[PET-MAD-S 1.6 (machine-learned potential)] SrBa3SSe3 (Pmmm): volume = 34.2 Å3/atom
[r2SCAN+U] Pu3HgTl2O12 (P-1): volume = 17.9 Å3/atom
[MS-PBEl] chalcopyrite TlAgSe2: volume = 29.6 Å3/atom; vs experimental value: TlAgSe2 (P-31m): volume 28.01 Å³/atom (diffraction)
[DFT (r2SCAN)] FeRuRh4 (Pmmm): volume = 13.5 Å3/atom